{"formula": "Te4O9", "sg": "R-3, #148", "xc": "r²SCAN+rVV10", "C15 [GPa]": 11.6}
{"formula": "Cs3Ce2BiTe6", "sg": "C2/m, #12", "xc": "r²SCAN+rVV10 shifted to the HSE06 gap", "absorption threshold for vertical transitions at α = 1 μm⁻¹ [eV]": 3.85, "computed absorption edge offset above Eg [eV]": 1.16, "absorption threshold for vertical transitions at α = 10 μm⁻¹ [eV]": 4.04, "coefficient of direct absorption for 589 nm light [per μm]": 0.00, "ideal solar conversion efficiency of a 0.5 micron thick PV cell without phonon-assisted absorption [%]": 1.3}
{"formula": "CaMg7Zn5", "sg": "Imm2, #44", "xc": "DFT (r2SCAN)", "C44 [GPa]": 33.8, "C55 [GPa]": 32.3, "C66 [GPa]": 31.5}
{"formula": "Fm-3m SrF2(110) on Fd-3m ZnCr2O4(110)", "xc": "r²SCAN+rVV10 with HSE06 band edges", "valence-band offset (SrF2 minus ZnCr2O4) [eV]": -3.82, "conduction-band offset (SrF2 minus ZnCr2O4) [eV]": 0.994}
{"formula": "MnPd4Cu4", "sg": "I4/mmm, #139", "xc": "DFT (r2SCAN)", "formation enthalpy [eV atom⁻¹]": -0.19}
{"formula": "La3Au3Bi4", "sg": "I-43d", "case": "(411) surface", "xc": "DFT (r2SCAN)", "remark": "may be polar", "surface energy γ [J m⁻²]": 0.88}
{"formula": "C5H6BiCl4N", "sg": "Cc, #9", "xc": "r²SCAN+rVV10", "formation enthalpy [eV atom⁻¹]": -0.45}
{"formula": "CeVO3", "sg": "P2_1/c, #14", "xc": "r²SCAN+U", "C44 [GPa]": 96.5, "C55 [GPa]": 91.8, "C66 [GPa]": 80.8, "C15 [GPa]": 7.6, "C25 [GPa]": -5.5, "C35 [GPa]": 1.8}
{"formula": "amorphous Si81K13Ti6 oxide", "xc": "r²SCAN+rVV10", "remark": "a learned potential made the glass; the cells have voids", "minimum thermal conductivity κ_min at 300 K from the Cahill model [W m-1 K-1]": 0.94, "high-temperature limit of the Cahill-Pohl minimum thermal conductivity [W m-1 K-1]": 1.1, "longitudinal speed of sound [km/s]": 5.29, "transverse sound speed cT [km/s]": 3.20}
{"formula": "C5H6N2S", "sg": "C2/c, #15", "xc": "r²SCAN+rVV10", "K0 [GPa]": 14}
{"formula": "Hf5Ir3", "sg": "P6_3/mcm, #193", "xc": "DFT (PBEsol)", "N(E) within ~0.4 eV of EF [states/eV per atom]": 0.844}
{"formula": "LiHoO2", "sg": "P2_1/c, #14", "xc": "DFT (r2SCAN)", "formation enthalpy [eV atom⁻¹]": -3.21}
{"formula": "PbSeO4", "sg": "I4_1/a, #88", "xc": "DFT (r2SCAN)", "E_hull [meV atom⁻¹]": 11, "atomisation energy per atom [eV atom⁻¹]": 3.82, "volumetric mass density [g/cm^3]": 6.75, "formation energy with SOC [eV atom⁻¹]": -0.967, "experiment": "PbSeO4 (P21/c): formation enthalpy = -609.2 kJ/mol (298 K); PbSeO4 (monoclinic, P21/c): density = 6.48 g/cm³ (X-ray diffraction)"}
{"formula": "ScMoNi6", "sg": "Pmm2, #25", "xc": "DFT (r2SCAN)", "volume [Å3/atom]": 12.0}
{"formula": "MgAl2O4", "sg": "Cmcm", "case": "(001) surface, ending in O over Al, from the bulk band edges", "xc": "hybrid DFT (HSE06)", "surface ionization potential [eV]": 8.26}
{"formula": "Sc3Mg2Hf", "sg": "P4/mmm", "xc": "DFT (r2SCAN)", "remark": "metallic, and in good metals electrons carry most of the heat", "Pugh's ductility index (B/G)": 1.64, "longitudinal sound velocity vL [km/s]": 4.96, "shear sound velocity [km/s]": 2.88, "Debye sound velocity vD [km/s]": 3.19, "θ_Debye [K]": 332, "minimum lattice thermal conductivity κ_min [W m-1 K-1]": 0.73}
{"formula": "(10-1)-oriented CuAuSe4 surface", "sg": "P2_1/m, #11", "case": "Se-terminated, with 2 Se beneath", "xc": "DFT (r2SCAN)", "surface energy γ [J m⁻²]": 0.20}
{"formula": "Pb2AlUS6", "sg": "P21/c", "xc": "DFT (r2SCAN)", "maximum spin moment within an atomic sphere [Bohr magnetons]": 1.20, "average spin splitting in the highest 1 eV of occupied states [eV]": 0.013, "mean spin splitting ⟨ΔEs⟩ of the empty bands (lowest 1 eV) [eV]": 0.013, "energy of the lowest competing magnetic order relative to the lowest altermagnetic order [meV per magnetic atom]": -0.1}
{"formula": "Sc3TiC2S2", "sg": "P3m1, #156", "xc": "DFT (r2SCAN)", "reflectance at a wavelength of 450 nm [%]": 40, "reflectance at a wavelength of 550 nm [%]": 40, "reflectance at a wavelength of 633 nm [%]": 40, "reflectance at a wavelength of 650 nm [%]": 39}
{"formula": "Ge", "sg": "Cmcm, #63", "xc": "PET-OMAD-S (machine-learned potential)", "remark": "without LO-TO splitting", "highest phonon wavenumber at q = 0 (without LO–TO splitting) [cm⁻¹]": 289, "experiment": "Ge (Fd-3m): highest zone-centre phonon = 301 cm⁻¹ (Raman spectroscopy)"}
{"formula": "Fm-3m NdTe(100) on Fm-3m CdO(100)", "xc": "r²SCAN+rVV10", "shortest nearest-neighbour distance across the interface [Å]": 2.22, "interfacial dipole energy [eV]": -0.59}
{"formula": "Pb2Ti4O9F2", "sg": "C2/m, #12", "xc": "DFT (r2SCAN)", "computed direct band gap [eV]": 3.03, "computed electronic band gap Eg with SOC included [eV]": 2.72, "experiment": "optical gap = 3.0 eV (at an unstated temperature, by diffuse reflectance spectroscopy)"}
{"formula": "YIr2GeSi", "sg": "P4/nmm, #129", "xc": "DFT (r2SCAN)", "imaginary dielectric function ε2 (interband only) at 0.5 eV": 39, "imaginary dielectric function ε2 (interband only) at 0.75 eV": 29, "imaginary dielectric function ε2 (interband only) at 1 eV": 28, "imaginary dielectric function ε2 (interband only) at 1.25 eV": 34, "imaginary dielectric function ε2 (interband only) at 1.5 eV": 24, "imaginary dielectric function ε2 (interband only) at 2 eV": 16}
{"formula": "P-3m1 CaMg2Sb2(0001) on R-3c Al2O3(01-12), fit 3", "xc": "r²SCAN+rVV10", "W_sep [J m⁻²]": 0.986, "shortest nearest-neighbour distance across the interface [Å]": 2.02, "interfacial dipole energy [eV]": -0.0293}
{"formula": "C20H18N2O6", "sg": "P-1, #2", "xc": "r²SCAN+rVV10 shifted to the HSE06 gap", "n∞": 2.21, "high-frequency dielectric constant": 4.87, "n(589 nm)": 1.88, "zero-frequency electronic birefringence Δn(0)": 0.685, "birefringence at 589 nm": 1.420, "absorption threshold for vertical transitions at α = 1 μm⁻¹ [eV]": 0.83}
{"formula": "(0001)-oriented Ti4Co3 surface", "sg": "P6_3/m, #176", "case": "4.2 Å film", "xc": "DFT (r2SCAN)", "N(E) within ~0.2 eV of EF [states/eV per atom]": 0.984}
{"formula": "AuCu2", "sg": "I4/mmm, #139", "xc": "WC", "N(E) within ~0.2 eV of EF [states/eV per atom]": 0.302, "average vF [10⁵ m/s]": 10.23}
{"formula": "Cs2ZnCoO4", "sg": "Fddd", "xc": "r²SCAN+U", "electron density-of-states effective mass [mₑ]": 11, "electron effective density of states (Nc) at 300 K [per cm³]": 9.6e+20, "E(next same-spin CB) − E(lowest CB) [eV]": 0.00, "effective hole mass [mₑ]": 7.7, "valence band DOS mass [mₑ]": 8.3, "hole effective density of states (Nv) at 300 K [per cm³]": 6e+20}
{"formula": "Li3Ag3CuF8", "sg": "C2/m, #12", "xc": "r²SCAN+U", "net spin moment [Bohr magnetons per atom]": 0.07}
{"formula": "Zr2TiNi4Sb4", "sg": "I-42m", "case": "electrons", "xc": "HSE06 + SOC", "peak τ-scaled power factor σS²/τ at 300 K [×10¹⁰ W/(m K² s)]": 10, "peak τ-scaled power factor σS²/τ at 600 K [×10¹⁰ W/(m K² s)]": 34, "peak τ-scaled power factor σS²/τ at 900 K [×10¹⁰ W/(m K² s)]": 63}
{"formula": "W35Ni25P25B15 glass", "xc": "DFT (r2SCAN)", "remark": "a learned potential made the glass", "gravimetric density [g/cm^3]": 11.55, "mean number of nearest neighbours": 10.3, "average nearest-neighbor bond length [Å]": 2.531, "formation energy E_f [eV atom⁻¹]": -0.106}
{"formula": "Bi2MgO5", "sg": "Pbca, #61", "xc": "DFT (r2SCAN)", "E_hull [meV atom⁻¹]": 34, "atomisation energy per atom [eV atom⁻¹]": 4.10, "volumetric mass density [g/cm^3]": 7.77, "formation energy with SOC [eV atom⁻¹]": -1.423}